Formula & Symmetry & Case & Theory & Remark & Result & experiment \\
\hline
BaGeB$_{2}$O$_{6}$ & R-3 & - & DFT-r2SCAN & - & bulk over shear modulus 2.31; longitudinal sound speed 6.46 km/s; transverse sound speed 3.38 km/s; mean sound speed 3.78 km/s; Debye temperature 496 K; minimum lattice thermal conductivity 1.4 W/(m K) & - \\
YSc2AlN4 & Pmmm & - & GW (G0W0@PBE) & - & computed smallest direct gap 1.193 eV & - \\
Ti$_{4}$AlN$_{3}$ MAX phase(10-12) & - & - & DFT-r2SCAN & - & work function 3.34 eV & - \\
Al$_{5}$In$_{3}$N$_{6}$P$_{2}$ & P3m1 & Al-site Mg (site 2 of 5), 1 of 15 replaced & HISS & - & density of states within about 0.4 eV of the Fermi level 0.048 states/eV per atom & - \\
CoNi2AuN & P4/mmm & Zn substituting for Co, 1 in 6 & DFT-r2SCAN & - & lattice constant a 3.832 Å; lattice constant c 3.818 Å; mean distance from the doped site to its 2 nearest neighbours 2.061 Å; change in volume per atom 0.664 % & - \\
GaAl3As3Sb & R3m & - & r2SCAN+D3(BJ) & - & energy of formation -0.45 eV/atom & - \\
MoP (molybdenum phosphide) & P6$_{3}$/mmc & - & r2SCAN-L & - & density of states within about 0.2 eV of the Fermi level 0.463 states/eV per atom & - \\
RhGeTe$_{3}$ & R-3 & Te-site vacancy & r2SCAN+rVV10 with HSE06 band edges & - & unpaired electrons (charge 0) 0.00; unpaired electrons (charge -1) 1 & - \\
ZrMnZn2Cu2 & Imm2 & - & DFT-HSE06 & doubtful: it includes the strain energy of another functional's geometry & energy of formation -0.12 eV/atom & - \\
Sc$_{3}$MoO$_{6}$ (scandium molybdenum oxide) & R-3 & 600 K & r2SCAN+U & - & median free path (heat carriers) 26 nm; median speed (heat carriers) 3.8 km/s; median lifetime (heat carriers) 6.1 ps & - \\
C$_{14}$H$_{13}$IN$_{2}$PdS & P-1 & - & r2SCAN+rVV10 & - & hole mass (at 12° from [1−1−1]) 3.3 m_e; hole mass (at 14° from [01−1]) 13 m_e; hole mass (at 25° from [110]) 26 m_e & - \\
LaRuIn$_{2}$ intermetallic & Cmcm & - & DFT-r2SCAN & - & mean Bader basin volume (La) 23.1 Å³; mean Bader basin volume (Ru) 23.0 Å³; mean Bader basin volume (In) 23.4 Å³ & - \\
body-centered cubic Ta & - & - & LAK & - & volume 18.9 Å³/atom & volume 18.06 Å³/atom (diffraction) \\
RuP$_{3}$ (ruthenium phosphide) & P-1 & hole transport & r2SCAN + SOC & The undoped crystal's own electrons and holes change the coefficient by 10 μV/K or more up to 10¹⁸ per cm³ at 900 K, and the second set's often at heavier doping and lower temperature too. Those values hang on the gap, and on giving electrons and holes the same relaxation time. r2SCAN usually makes a gap too narrow. HSE06 gives these bands a gap of 1.91 eV & Seebeck coefficient at 900 K (doping 1e+18 per cm³) 548 μV/K; Seebeck coefficient at 900 K (doping 1e+19 per cm³) 567 μV/K; Seebeck coefficient at 900 K (doping 1e+20 per cm³) 372 μV/K; Seebeck coefficient at 900 K (doping 1e+21 per cm³) 184 μV/K & - \\
NbPd$_{3}$(001)/InN(10-10) interface & - & - & r2SCAN+rVV10 with HSE06 band edges & this method failed a lab check: a barrier's change between two metals on one substrate & electron barrier -0.841 eV; hole barrier 1.53 eV & - \\
YZn$_{3}$As$_{3}$ (yttrium zinc arsenide) & P6$_{3}$/mmc & - & DFT-r2SCAN & - & field gradient Vzz (Y) 1.88 ×10²¹ V/m²; field gradient's asymmetry (Y) 0.00 & - \\
BiNbO$_{4}$ (bismuth niobium oxide) & C2/c & - & DFT-r2SCAN & - & mean phonon frequency (Bi) 87 cm-1; mean phonon frequency (Nb) 255 cm-1; mean phonon frequency (O) 397 cm-1 & - \\
Zn(NH$_{3}$)CO$_{3}$ & Pna2$_{1}$ & - & r2SCAN+rVV10 and r2SCAN & - & electron Frohlich coupling 2.81; electron polaron binding 148 meV; electron polaron mass 1.1 m_e; hole Frohlich coupling 7.14; mean longitudinal polar phonon 51 meV & - \\
FeSe (iron selenide) & P6$_{3}$/mmc & - & OFR2 & doubtful & volume 15.5 Å³/atom & volume 17.02 Å³/atom (diffraction) \\
AuCrS2 & R-3m & - & PBEsol+DMFT & - & largest lasting moment of a d shell in the paramagnet 3.119 μB; largest instantaneous moment of a d shell 3.326 μB & - \\
Tl2PtCl6 & Fm-3m & (111) slab, TlCl3-terminated, with Pt beneath, from the bulk band edges & r2SCAN+rVV10 & - & surface ionization energy 7.06 eV & - \\
tetragonal SnK$_{2}$Cl$_{6}$ & P4/mnc & - & r2SCAN+rVV10 & - & electron density of states mass 0.60 m_e; effective density of conduction states at 300 K 1.2e+19 per cm³; distance to the next conduction band 0.82 eV; hole mass 2.6 m_e; hole density of states mass 5.6 m_e; effective density of valence states at 300 K 3.4e+20 per cm³ & - \\
Nb$_{3}$Ta$_{2}$CN$_{4}$ & P3m1 & - & DFT-PBEsol & - & lowest optical phonon at the zone centre (negative if imaginary) 97.21 cm⁻¹; resistivity from phonons at 300 K (in the basal plane) 15.64 μΩ cm; resistivity from phonons at 300 K (along c) 102.8 μΩ cm; electron-phonon coupling constant λ 0.202; electrons' mean free path at 300 K 9.615 nm & - \\
BiCu$_{2}$AlSe$_{4}$ (bismuth copper aluminum selenide) & I-42m & - & HSE06 + SOC & - & undoped Seebeck coefficient (a, 300 K) 283 μV/K; undoped Seebeck coefficient (a, 600 K) 171 μV/K; undoped Seebeck coefficient (a, 900 K) 119 μV/K; undoped Seebeck coefficient (c, 300 K) -174 μV/K; undoped Seebeck coefficient (c, 600 K) -199 μV/K; undoped Seebeck coefficient (c, 900 K) -173 μV/K & - \\